DFT results

In experiments on unstrained SnBa2O4 (I4/mmm), the volume is 16.17 Å³/atom (diffraction). We ran rigid-ion Morse (force field) on Ruddlesden-Popper SnBa2O4 (under uniaxial strain of -0.8% in the [001] direction) and found that its volume is 16.3 Å³ per atom.

When TaVO5 (Pnma) is calculated with r2SCAN, the energy of formation is -2.83 eV per atom.